Crystal  Space group  Case  Theory  Remark  Result  measured
HgZn3Se4  P3m1  (11-20) surface, 4.1 Å film  optB88-vdW  -  surface ionization potential 6.1 eV  -
Y-Bi compound Y<sub>2</sub>Bi  Pnma  -  r2SCAN+rVV10  -  electronic DOS at the Fermi energy 0.49 per eV per atom  -
LaAuO2  R-3m  +1% biaxial strain in the (0001) plane  N12  -  softest optical mode frequency at q = 0 (negative if unstable) 82.87 1/cm  -
C<sub>2</sub>H<sub>3</sub>AuClN  P2<sub>1</sub>/m  at p = 0.5 GPa  r2SCAN+D3(BJ)+SOC  -  calculated energy gap 3.4 eV  -
ordered CdTe<sub>0.25</sub>Se<sub>0.75</sub>  Pmm2  -  B3LYP  -  calculated E<sub>g</sub> (direct) 1.31 eV; calculated E<sub>g</sub>^SOC 1.15 eV; calculated density 5.29 g/cm^3; decomposition energy ΔE<sub>d</sub> (compound minus competing phases) 10 meV/atom  -
amorphous AlN  -  interstitial H, mean over sites  hybrid DFT (HSE06)  this method missed its lab check in oxides; a learned potential made the glass; only 1 of 6 sites gave a value  vertical charge transition level above the VBM, charge 0 to +1 1.48 eV; E<sub>C</sub> − E<sub>t</sub>, vertical transition 0 → +1 1.91 eV; vertical charge transition level above the VBM, charge -1 to 0 0.30 eV; E<sub>C</sub> − E<sub>t</sub>, vertical transition -1 → 0 3.43 eV  -
Bi<sub>2</sub>OS<sub>2</sub>  Cmc2<sub>1</sub>  n-type carriers  r2SCAN + spin-orbit coupling  The undoped crystal's own electrons and holes change the coefficient by 10 μV/K or more up to 10¹⁸ per cm³ at 900 K, and the second set's often at heavier doping and lower temperature too. Those values hang on the gap, and on giving electrons and holes the same relaxation time. r2SCAN usually makes a gap too narrow. HSE06 gives these bands a gap of 1.29 eV  thermoelectric power at 900 K and a carrier density of 1e+18 cm⁻³ -532 μV/K; thermoelectric power at 900 K and a carrier density of 1e+19 cm⁻³ -359 μV/K; thermoelectric power at 900 K and a carrier density of 1e+20 cm⁻³ -192 μV/K; thermoelectric power at 900 K and a carrier density of 1e+21 cm⁻³ -110 μV/K  -
Y-Ir-Zn compound Y<sub>2</sub>Ir<sub>2</sub>Zn  Immm  -  PET-MAD-S 1.6 (machine-learned potential)  -  softest optical mode frequency at q = 0 (negative if unstable) 92.37 1/cm  -
Ti-Ag-Sn compound TiAgSn  P6<sub>3</sub>/mmc  -  WC  doubtful: it includes the strain energy of another functional's geometry  heat of formation -0.1 eV per atom  -
YbBPO<sub>5</sub>  P3<sub>2</sub>21  -  DFT (r2SCAN)  -  C<sub>11</sub> 199 GPa; C<sub>12</sub> 81.1 GPa; C<sub>13</sub> 46.4 GPa; C<sub>33</sub> 242 GPa; C<sub>44</sub> 45.5 GPa; C<sub>14</sub> 3.7 GPa  -
Sr4N2S  Cmcm  -  DFT (r2SCAN)  -  frequency of the most intense IR-active phonon 188 1/cm; integrated molar absorption coefficient of the strongest IR band 1759 km/mol; combined IR intensity of all vibrational modes 5550 km/mol; wavenumber of the highest-lying longitudinal polar phonon 458 1/cm  -
silver thiophosphate (Ag<sub>3</sub>PS<sub>4</sub>)  Pmn2<sub>1</sub>  uniaxial [010] strain of -2.4%  DFT (r2SCAN)  -  calculated E<sub>g</sub>^dir 1.535 eV  unstrained Ag3PS4 (Pmn21): optical gap 2.43 eV (at room temperature, by diffuse reflectance)